Computed values

Calculations on MgScNO (P4/mmm) (-1.2% uniaxial strain along [001]) with LDA yield an atomic volume of 10.1 Å³/atom.
With LDA, we obtain for orthorhombic Fe4GaAlSn2 intermetallic (Pmmm, No. 47) an electronic density of states near the Fermi level (within about 0.2 eV) of 1.034 states/eV per atom, a degree of spin polarisation around E_F of -6.66 % and a maximum site-projected spin moment of 0.097 μ_B.
Calculations on a chlorine-for-oxygen substitution in zeta-niobium pentoxide (at (0.11, 0.45, 0.97), Wyckoff 8f) with r2SCAN with HSE06 band edges (remark: further charges may be stable) yield an emission linewidth at room temperature for hole capture by the 0 charge state of 0.53 eV.
With r2SCAN+rVV10, we obtain for ZrSnBi (P4/nmm) a Drude plasma frequency of 4.33 eV, an RMS Fermi velocity of 6.85 ×10⁵ m/s, a resistivity–mean free path product (ρλ) of 18.8 ×10⁻¹⁶ Ω m², a minimum plasma frequency of 2.45 eV, a largest intraband plasma frequency of 5.01 eV and a ρλ product along the best axis of 14.2 ×10⁻¹⁶ Ω m².
Calculations on a disordered solid solution of CaV0.5Fe0.5O3 (Pnma, No. 62) with r2SCAN+U yield a formation energy per atom of -2.67 eV atom⁻¹.
With r²SCAN, we obtain for monoclinic Hf1 N1 O3 Ta1 (P21, No. 4) (calculated at 600 K) an a-axis phonon thermal conductivity κ_ph of 6.0 W/(m·K), a lattice thermal conductivity along the b axis of 6.9 W/(m·K) and a κ_L along c of 5.7 W/(m·K).
With HSEsol, we obtain for a neutral yttrium monovacancy in tetragonal yttrium nickel arsenide (YNi4As2) (P42/mnm, No. 136) (28-atom simulation cell) an electronic density of states near the Fermi level (within about 0.4 eV) of 0.516 states/eV per atom.
Calculations on TiMnCo2Ir2Al2 (P-4m2) with r²SCAN yield a net magnetization of 0.63 Bohr magnetons per atom.
Calculations on CoSn2(100) grown on cubic HfO2(111) with r2SCAN+rVV10 (remark: this method failed a lab check: work of separation) yield a separation work of 0.43 J m⁻².
Calculations on monoclinic As2 Mn1 Se4 (C2/m, No. 12) with r2SCAN+rVV10 yield a stiffness coefficient c44 of 2.0 GPa, a stiffness coefficient c55 of 15.9 GPa, a stiffness coefficient c66 of 33.5 GPa, a stiffness coefficient c15 of 2.7 GPa, a stiffness coefficient c25 of -1.7 GPa and a stiffness coefficient c35 of -1.3 GPa.
With HSE06, we obtain for orthorhombic Cd4 S1 Se2 Te1 (Amm2, No. 38) a longest center-to-vertex distance in the Se coordination polyhedron of 2.709 Å.
With r²SCAN, we obtain for hexagonal iron tantalum sulfide (FeTa4S8) (P63/mmc, No. 194) a theoretical bandgap energy of 0.00 eV.
With r²SCAN, we obtain for D03 Fe3Ga (Fm-3m, No. 225) (P = 4 GPa) an atomic volume of 11.9 Å³/atom. Experimentally, Fe3Ga (Pm-3m) at ambient pressure has a volume of 12.67 Å³/atom (diffraction).
With r²SCAN, we obtain for tetragonal yttrium palladium telluride (Y5Pd2Te) (I4/mcm, No. 140) an interband part of Im ε(ω) at a photon energy of 3 eV of 6.8 and an interband part of Im ε(ω) at a photon energy of 5 eV of 7.5.
Calculations on triclinic C14H12ClN5 (P-1, No. 2) with r2SCAN + SOC yield a valence-band spin splitting of 0.00 meV, a valence-band spin-splitting coefficient α of 0.00 eV Å, a conduction-band spin splitting of 0.00 meV and a spin-splitting coefficient α for conduction electrons of 0.00 eV Å.
Calculations on monoclinic manganese tin oxide (Mn2Sn3O8) (C2/m, No. 12) with r2SCAN+U yield a bulk elastic modulus of 131 GPa.
Calculations on monoclinic Be1 Ca1 O6 Si2 (C2/c, No. 15) with r2SCAN shifted to the HSE06 gap yield a refractive index n (λ → ∞) of 1.61, a high-frequency dielectric constant ε_∞ of 2.58, a refractive index at 589 nm of 1.62, a static electronic birefringence of 0.028, an optical birefringence at 589 nm of 0.029 and a ν_d of 79.
With r²SCAN, we obtain for monoclinic In8Ga3 intermetallic (C2/m, No. 12) a formation energy per atom of 0.05 eV atom⁻¹.
Calculations on TiNiPd2 (P63/mmc) with r²SCAN yield a bulk elastic modulus of 199 GPa.
With r²SCAN, we obtain for a neutral indium monovacancy in cubic chromium indium silicide (Cr6InSi) (Pm-3, No. 200) (pure-element reservoirs, 32-atom supercell) a ΔE_f of 2.14 eV.
With r2SCAN+SOC, we obtain for the (11-20) surface of LuCuSi (P63/mmc) (4.1 Å film) a surface EA of 3.77 eV.
Calculations on HfZr3Co4 (Pmmm) with r2SCAN+rVV10 yield an electronic density of states near the Fermi level (within about 0.4 eV) of 1.105 states/eV per atom.
Calculations on TaS3 (P21/m) with r2SCAN + SOC (remark: The undoped crystal's own electrons and holes change the coefficient by 10 μV/K or more up to 10¹⁹ per cm³ at 300 K, up to 10²⁰ at 600 K and up to 10²⁰ at 900 K, and the second set's often at heavier doping and lower temperature too. Those values, of which some even have their sign reversed, hang on the gap, and on giving electrons and holes the same relaxation time. r2SCAN usually makes a gap too narrow. HSE06 gives these bands a gap of 0.49 eV) yield a 300 K thermoelectric power (TEP) without doping of 13 μV K⁻¹, a 600 K thermoelectric power (TEP) without doping of -6 μV K⁻¹ and a 900 K thermoelectric power (TEP) without doping of -16 μV K⁻¹.
With r2SCAN+rVV10, we obtain for the K2NiF4-structured Sr2TiO4(001)/Fe(110) interface (remark: the interface didn't stay intact; this method failed a lab check: a work of adhesion's change between two substrates) an ideal work of separation (W_sep) of 1.20 J m⁻², a W_ad (capped at 2γ_metal) of 1.20 J m⁻² and a contact angle θ of 125 degrees.
With r2SCAN+rVV10 with HSE06 band edges, we obtain for Cr(110) on SrHfO3(001) (orthorhombic perovskite structure) an n-type barrier height of 1.17 eV.
Calculations on a boron-for-beryllium substitution complexed with a lithium-for-beryllium substitution in wurtzite beryllium oxide with r²SCAN yield a metastable acceptor level (-1/0) above E_v of 7.70 eV, a metastable double acceptor level (-2/-1) above E_v of 6.62 eV and a metastable triple acceptor level (-3/-2) above E_v of 8.56 eV.
Calculations on orthorhombic F2 I1 Pb1 Rb1 (Cmcm, No. 63) with r²SCAN yield a CBM effective mass of 0.82 mₑ.
Calculations on orthorhombic magnesium telluride (MgTe) (Cmcm, No. 63) with r2SCAN+rVV10 yield a CBM effective mass of 0.46 mₑ.
With r²SCAN, we obtain for MnPS3 (P21/c) a valence-band separation E_v1 − E_v2 within the VBM spin channel of 0.00 eV.
With r²SCAN, we obtain for monoclinic Cu1 O9 Se3 (Cc, No. 9) a ∂E_g/∂p of 8.2 meV/GPa, a theoretical slope of E_g versus the natural logarithm of volume of -0.12 eV, a theoretical change in the smallest direct energy gap per unit volumetric strain of -0.08 eV, a log-log slope of magnetic moment versus volume of 0.02 and an inverse volume compressibility of 14.1 GPa.
With LDA, we obtain for the (001) surface plane of tetragonal calcium cobalt fluoride (CaCoF4) (I41/a, No. 88) (film thickness 8.2 Å) a surface ionization potential of 5.39 eV.
With r²SCAN, we obtain for rhombohedral ScNbNi2Sn2 intermetallic (R3m, No. 160) a density-of-states mass of conduction electrons of 3.0 mₑ, a N_c at room temperature of 1.3e+20 per cm³, an energy separation between the two lowest conduction bands of 0.67 eV, a hole mass of 1.3 mₑ, a valence-band density-of-states effective mass of 3.6 mₑ and a N_v at room temperature of 1.7e+20 per cm³.